Experimental results

[measured] SnO (black, litharge type, P4/nmm, Z = 2): unit cell volume = 69.97 Å³
[measured] AlAu4 (P213, Z = 4, diffraction): unit cell volume = 331.8 Å³
[measured] NbZn3 (cubic, ordered Cu3Au-type arrangement, Pm-3m, 4 atoms per cell, X-ray powder diffraction): unit cell volume = 60.88 Å³
[measured] Zr2Ni (face-centred cubic, big-cube, Fd-3m, 96 atoms per cell): unit cell volume = 1847 Å³